Simulation summary

Compound, Symmetry, Case, Method, Result, measured
trigonal CoTe2, P-3m1, -, r2SCAN+rVV10, energy above hull 21 meV/atom; cohesive energy 3.50 eV/atom; states at Fermi level 0.45 per eV per atom; unenhanced Sommerfeld coefficient 3.15 mJ/(mol K²); density 7.74 g/cm³; formation energy with spin-orbit coupling -0.170 eV/atom, "CoTe2 (Pnnm): Sommerfeld coefficient 12.45 mJ/(mol K²) (below 7 K, from the heat capacity, on a single crystal), formation enthalpy -19.5 kcal/mol (measured at 603-723 K, corrected to 298 K with estimated heat capacity change, emf cell); CoTe2 (marcasite, Pnnm): cohesive energy 3.1 eV per atom (atomization enthalpy at 298 K, emf cell), density 8 g/cm³ (from X-ray cell)"
trigonal FeGaRuO6, P-31c, -, r2SCAN+U, energy above hull 100 meV/atom; states at Fermi level 0.25 per eV per atom; unenhanced Sommerfeld coefficient 5.22 mJ/(mol K²); density 5.82 g/cm³, -
monoclinic K2RaPb4, C2/c, -, r2SCAN, energy above hull 12 meV/atom; cohesive energy 2.51 eV/atom; states at Fermi level 0.15 per eV per atom; unenhanced Sommerfeld coefficient 2.52 mJ/(mol K²); density 6.83 g/cm³; formation energy with spin-orbit coupling -0.483 eV/atom, -
CoAu2AgIn, P3m1, -, PBEsol+DMFT, electronic heat capacity coefficient γ 23.030 mJ/(mol K²), -
Mg2SnO4, P4122, -, r2SCAN, isochoric heat capacity (50 K) 9.8 J/(mol K); isochoric heat capacity (100 K) 37.8 J/(mol K); isochoric heat capacity (200 K) 96.6 J/(mol K); isochoric heat capacity (298 K) 128.8 J/(mol K); isochoric heat capacity (600 K) 161.0 J/(mol K); isochoric heat capacity (1000 K) 169.4 J/(mol K), -
ScMgPdZn, F-43m, -, r2SCAN, energy above hull 18 meV/atom; cohesive energy 3.39 eV/atom; states at Fermi level 0.52 per eV per atom; unenhanced Sommerfeld coefficient 4.92 mJ/(mol K²); density 5.82 g/cm³, -
tetragonal Y2Pd4GaSn3, P-4m2, -, r2SCAN, energy above hull 63 meV/atom; cohesive energy 4.49 eV/atom; states at Fermi level 0.46 per eV per atom; unenhanced Sommerfeld coefficient 10.8 mJ/(mol K²); density 8.23 g/cm³; formation energy with spin-orbit coupling -0.759 eV/atom, -
Co2PtNi3, P3m1, -, PBEsol+DMFT, electronic heat capacity coefficient γ 115.98 mJ/(mol K²), -
hexagonal ScAgGe, P-6m2, -, r2SCAN, energy above hull 120 meV/atom; cohesive energy 4.07 eV/atom; states at Fermi level 0.15 per eV per atom; unenhanced Sommerfeld coefficient 1.08 mJ/(mol K²); density 6.66 g/cm³, -
orthorhombic SrLu2O4, Pnma, -, r2SCAN, vibrational entropy (50 K) 12.6 J/(mol K); vibrational entropy (100 K) 46.2 J/(mol K); vibrational entropy (200 K) 112.7 J/(mol K); vibrational entropy (298 K) 166.6 J/(mol K); vibrational entropy (600 K) 277.2 J/(mol K); vibrational entropy (1000 K) 363.3 J/(mol K), -
Ba2GdNbO6 double perovskite, I4/m, -, r2SCAN, isochoric heat capacity (50 K) 57 J/(mol K); isochoric heat capacity (100 K) 118 J/(mol K); isochoric heat capacity (200 K) 181 J/(mol K); isochoric heat capacity (298 K) 210 J/(mol K); isochoric heat capacity (600 K) 238 J/(mol K); isochoric heat capacity (1000 K) 245 J/(mol K), -
orthorhombic Cu2MnTe4, Imma, -, r2SCAN, energy above hull 61 meV/atom; cohesive energy 3.04 eV/atom; states at Fermi level 0.62 per eV per atom; unenhanced Sommerfeld coefficient 10.29 mJ/(mol K²); density 6.64 g/cm³; formation energy with spin-orbit coupling -0.171 eV/atom, -
orthorhombic Ru3WO8, Immm, -, PBEsol+DMFT, electronic heat capacity coefficient γ 22.99 mJ/(mol K²), -
rhombohedral Mg3Al4, R-3m, -, r2SCAN, energy above hull 98 meV/atom; cohesive energy 2.70 eV/atom; states at Fermi level 0.34 per eV per atom; unenhanced Sommerfeld coefficient 5.53 mJ/(mol K²); density 2.23 g/cm³, -
rhombohedral Bi2TeSe2, R3m, -, r2SCAN+rVV10, vibrational entropy (50 K) 48.5 J/(mol K); vibrational entropy (100 K) 111.0 J/(mol K); vibrational entropy (200 K) 190.0 J/(mol K); vibrational entropy (298 K) 238.0 J/(mol K); vibrational entropy (600 K) 324.5 J/(mol K); vibrational entropy (1000 K) 388.0 J/(mol K), -
monoclinic Ti4Co7Ni, P2/m, 20 GPa, PBEsol+DMFT, electronic heat capacity coefficient γ 52.92 mJ/(mol K²), -